We ran SevenNet-0 (machine-learned potential) on K6AgAuO2 in P-6m2, no. 187 and found that its volume is 33 Å^3/atom.
We ran DFT-r2SCAN on MgMn2S4 in Imma, no. 74 and found that its largest magnetic moment from the spin density integrated over an atomic sphere is 4.28 μ_B and its energy by which the best altermagnetic configuration is favored over the best non-altermagnetic one is -25 meV per magnetic atom.
We ran DFT-r2SCAN on Zr3Pt3ZnAl2 in Amm2, no. 38 and found that its real permittivity ε′ at 633 nm is 4.5 and its dielectric loss factor ε″ at 633 nm wavelength is 32.
When PdRhSe3 in R-3, no. 148 is calculated with DFT-r2SCAN, the nearest-neighbour bond length d(Rh–Se) is 2.48 Å and the nearest-neighbour bond length d(Pd–Se) is 2.54 Å.
We ran DFT-HSE06 on Sr2PtGeN in P2_1/m, no. 11 and found that its calculated band gap including spin-orbit coupling is 0.00 eV.
We ran DFT-r2SCAN on MgZn10Ga2 in Fmmm, no. 69 and found that its ε_2 at 0.5 eV excluding the intraband (Drude) term is 189, its ε_2 at 0.75 eV excluding the intraband (Drude) term is 156, its ε_2 at 1 eV excluding the intraband (Drude) term is 114, its ε_2 at 1.25 eV excluding the intraband (Drude) term is 69, its ε_2 at 1.5 eV excluding the intraband (Drude) term is 50 and its ε_2 at 2 eV excluding the intraband (Drude) term is 26.
When ScSeH in P-6m2, no. 187 is calculated with DFT-HSE06, the heat of formation is -1.4 eV per atom.
When V2MnCoIr2Al2 in P-4m2 is calculated with DFT-r2SCAN, the CIE L* is 75, the CIELAB red-green coordinate a* is 1, the b* (CIELAB color) is -6 and the C* value in CIELAB color space is 6.
When the orthorhombic MoO3(100)/tetragonal SnO(001) interface is calculated with r2SCAN+rVV10 with HSE06 band edges, the valence band offset E_v(film) − E_v(substrate) is -2.58 eV and the conduction band offset E_c(film) − E_c(substrate) is 0.385 eV.
We ran DFT-r2SCAN on Ti2Pd2InSb in I-42d, no. 122 (temp. 300 K) and found that its median mean free path (MFP) of heat-conducting phonons is 100 nm, its median velocity of the phonons responsible for heat conduction is 2.6 km s⁻¹ and its median relaxation time of heat-carrying phonons is 33 ps.
When La2OS2 in P2_1/c, no. 14 (temp. 300 K) is calculated with DFT-r2SCAN, the median mean free path (MFP) of heat-conducting phonons is 41 nm, the median velocity of the phonons responsible for heat conduction is 2.4 km s⁻¹ and the median relaxation time of heat-carrying phonons is 15 ps.
We ran DFT-r2SCAN on Ga2GeSe in I-42d, no. 122 and found that its a-axis CTE at 300 K is 8.9 10⁻⁶/K, its thermal expansion coefficient along the b axis at 300 K is 8.9 10⁻⁶/K and its c-axis CTE at 300 K is 8.9 10⁻⁶/K.
When Sc3Ru4In in C2/m, no. 12 is calculated with TASK, the calculated VBM–CBM gap is 0.0 eV.
We ran r2SCAN+rVV10 on amorphous Hf91Zr9 oxynitride with 46% N (remark: a learned potential made the glass) and found that its phonon heat capacity C_v(500 K) in the harmonic approximation is 0.299 J g⁻¹ K⁻¹ and its phonon heat capacity C_v(600 K) in the harmonic approximation is 0.309 J g⁻¹ K⁻¹.
We ran DFT-r2SCAN on Sc2NiGeSi in C2/m, no. 12 and found that its plasma frequency ω_p is 2.68 eV, its root-mean-square Fermi velocity is 3.24 ×10⁵ m/s, its figure of merit ρ_0λ is 23.6 ×10⁻¹⁶ Ω m², its minimum plasma energy ħω_p is 2.28 eV, its ω_p,max is 3.03 eV and its product of resistivity and electron mean free path along the most favourable axis is 19.1 ×10⁻¹⁶ Ω m².
We ran r2SCAN shifted to the HSE06 gap on CaIrF6 in R-3, no. 148 and found that its calculated absorption onset relative to the band gap is 0.10 eV, its photon energy at which the direct absorption coefficient reaches 10 μm⁻¹ is 2.32 eV, its optical absorption coefficient for vertical transitions at a wavelength of 589 nm is 0.00 per μm and its η_max of an ideal 0.5 μm thick solar cell (direct transitions only) is 5.0 %.
We ran DFT-r2SCAN on the (0001) surface plane of MgNi2Cu3 in R-3m, no. 166 (slab thickness = 18.8 Å) and found that its workfunction is 4.2 eV.
When SrCu2Ga5 in Immm, no. 71 is calculated with DFT-r2SCAN, the number of 3d electrons per copper atom in filled states is 9.7, the occupied Cu 3d band center relative to the Fermi level is -3.85 eV, the number of 4s electrons per gallium atom in filled states is 1.2, the occupied Ga 4s band center relative to the Fermi level is -6.35 eV, the number of 4p electrons per gallium atom in filled states is 2.3 and the occupied Ga 4p band center relative to the Fermi level is -3.67 eV.
We ran DFT-r2SCAN on BaPt2Ge2 in C2/m, no. 12 and found that its plasma frequency ω_p is 3.00 eV, its root-mean-square Fermi velocity is 5.04 ×10⁵ m/s, its figure of merit ρ_0λ is 29.8 ×10⁻¹⁶ Ω m², its minimum plasma energy ħω_p is 2.81 eV, its ω_p,max is 3.11 eV and its product of resistivity and electron mean free path along the most favourable axis is 26.6 ×10⁻¹⁶ Ω m².
We ran DFT-r2SCAN on NaInCl3 in R3, no. 146 and found that its heat of formation is -1.6 eV per atom.
We ran DFT-r2SCAN on Pd5AuP in P4/mmm and found that its modulus of rigidity (G) is 50.0 GPa, its elastic modulus is 137 GPa, its Poisson's ratio ν is 0.37, its ρ is 11.8 g/cc, its bulk modulus is 176 GPa and its universal anisotropy is 0.76.
When HgZn2Te3 in Imm2, no. 44 is calculated with DFT-HSE06, the calculated VBM–CBM gap is 1.4 eV.
When Cu4SnGeS2Te4 in Pmn2_1, no. 31 (2/2 SL) is calculated with DFT-HSE06, the volume is 25 Å^3/atom.
When Ti3Mn3Ge2Si in P-62m, no. 189 is calculated with DFT-r2SCAN, the principal component of the electric field gradient at the titanium site is -1.46 ×10²¹ V/m², the EFG asymmetry (Ti) is 0.43, the Ti quadrupolar coupling constant C_Q (absolute value) is 8.74 MHz, the highest Ti NQR frequency is 1.84 MHz, the principal component of the electric field gradient at the manganese site is 1.39 ×10²¹ V/m² and the EFG asymmetry (Mn) is 0.44.
We ran DFT-HSE06 on the (100) surface plane of elpasolite Rb2KBiF6 (terminated by KBiF4 over F, from the bulk band edges) and found that its surface electron affinity χ is -1.2 eV.
When 237Np Mössbauer spectroscopy of Tl3BiNp2S6 in C2/m, no. 12 is calculated with r2SCAN+rVV10, the Np Mössbauer shift δ (w.r.t. NpAl2) is 21 mm/s.
When YIr4Zn8 in I4/mmm, no. 139 is calculated with DFT-r2SCAN, the CIE L* is 71, the CIELAB red-green coordinate a* is 10, the b* (CIELAB color) is 2 and the C* value in CIELAB color space is 10.
We ran r2SCAN+rVV10 on MnAsSe4 in C2/m and found that its elastic stiffness C11 is 34.4 GPa, its elastic stiffness C12 is 18.2 GPa, its elastic stiffness C13 is 20.7 GPa, its elastic stiffness C22 is 110 GPa, its elastic stiffness C23 is 31.3 GPa and its elastic stiffness C33 is 122 GPa.
When rutile MnF2 in P4_2/mnm, no. 136 is calculated with vdW-DF3-opt2, the orientation-averaged shear modulus G is 26.9 GPa, the tensile modulus (isotropic) is 73.6 GPa, the Poisson coefficient ν in the isotropic approximation is 0.367, the c11 is 104 GPa, the c12 is 85.6 GPa and the c13 is 75.6 GPa. In the lab, it shows a shear modulus of 29.99 GPa (rutile, 293 K, Hill average of single-crystal constants, pulse ultrasonic), a Poisson's ratio of 0.349 (rutile, 293 K, Hill average of single-crystal constants, pulse ultrasonic), a C11 of 100.2 GPa (rutile, single crystal, resonance frequency), a C12 of 79.7 GPa (295 K, average of earlier room-temperature measurements) and a C13 of 71 GPa (rutile, single crystal, resonance frequency).
When Y3TiO in Pm-3m, no. 221 is calculated with DFT (LDA) (remark: doubtful: it includes the strain energy of another functional's geometry), the heat of formation is -1.2 eV per atom.
When Sr2Ru7B8 in P4_2/m, no. 84 is calculated with DFT-r2SCAN, the volume is 12 Å^3/atom. As measured, it has a volume of 12.40 Å³/atom (diffraction).
We ran DFT-r2SCAN on Rh2PtIn in P4/mmm, no. 123 and found that its elastic stiffness C11 is 295 GPa, its elastic stiffness C12 is 161 GPa, its elastic stiffness C13 is 191 GPa, its elastic stiffness C33 is 269 GPa, its elastic stiffness C44 is 120 GPa and its elastic stiffness C66 is 94.3 GPa.